DFT results

CsTb3Cu8Ge8 (space group P4/mmm)
functional: DFT-r2SCAN
enthalpy of formation: -0.39 eV atom⁻¹

BaSrPd₄In₂ (space group P-6m2, no. 187)
functional: DFT-r2SCAN
avg. Bader charge (Ba): 1.27 e
avg. Bader charge (Sr): 1.40 e
avg. Bader charge (Pd): -0.79 e
avg. Bader charge (In): 0.25 e

amorphous La2O3, Fe on La's site, mean over sites
functional: DFT-HSE06
remark: this method missed its lab check; a learned potential made the glass
vertical defect level above Ev, charge state -2 to -1: 2.24 eV
vertical charge transition level below the CBM, charge -2 to -1: 2.53 eV

Rh2CuGe (space group Fm-3m)
functional: DFT (LDA)
D(E) averaged from about 0.2 eV below to about 0.2 eV above EF: 0.376 states/eV per atom
average Fermi velocity: 5.327 10⁵ m/s

MgGa₂SiAs₄ (space group I-42m, no. 121), vacant As site (Va_As)
functional: r2SCAN with HSE06 band edges
number of unpaired electrons in the +1 charge state: 0.00
number of unpaired electrons in the 0 charge state: 1
number of unpaired electrons in the -1 charge state: 0.00
number of unpaired electrons in the -2 charge state: 1

AgVOF₄ (space group P2₁/c, no. 14), n-type carriers
functional: HSE06 + spin-orbit coupling
remark: The electrons are so heavy that they may hop rather than move in bands, which the calculation assumes
max. power factor/τ (T = 300 K): 2.7 ×10¹⁰ W/(m K² s)
max. power factor/τ (T = 600 K): 1.7 ×10¹⁰ W/(m K² s)
max. power factor/τ (T = 900 K): 1.2 ×10¹⁰ W/(m K² s)

SnW2O8 (space group P2/c), electrons
functional: r2SCAN + spin-orbit coupling
thermopower at 900 K for a doping level of 1e+18 cm⁻³: -658 μV/K
thermopower at 900 K for a doping level of 1e+19 cm⁻³: -460 μV/K
thermopower at 900 K for a doping level of 1e+20 cm⁻³: -269 μV/K
thermopower at 900 K for a doping level of 1e+21 cm⁻³: -108 μV/K

Ra₂B₅O₉I (space group Pnn2, no. 34), interstitial H (Hᵢ), in the growth that favours it most
functional: r2SCAN with HSE06 band edges
defect formation energy of the +1 charge state for EF at the valence band edge: -1.42 eV
defect formation energy of the -1 charge state for EF at the valence band edge: 4.86 eV

FeRuRhGe (space group F-43m)
functional: DFT-r2SCAN
μ_0M_s: 1.01 T
spin polarization of the density of states at the Fermi level: -43 %

copper germanate (CuGeO₃) (space group C2/m, no. 12)
functional: DFT-HSE06
max abs(m) in Cu atomic spheres: 0.76 μB

zircon-type lutetium phosphate
functional: DFT-r2SCAN
remark: without LO-TO splitting
maximum zone-center phonon frequency (no LO-TO splitting): 1067 cm^-1
measured: highest zone-centre phonon 1067 cm⁻¹ (295 K, micro-Raman)

SrGa₂As₂ (space group P2/m, no. 10), Te-for-As substitution (Te_As), site 2n at 0.26 0.5 0.53, in the growth that favours it most
functional: r2SCAN with HSE06 band edges
formation energy with the Fermi level at midgap: 1.53 eV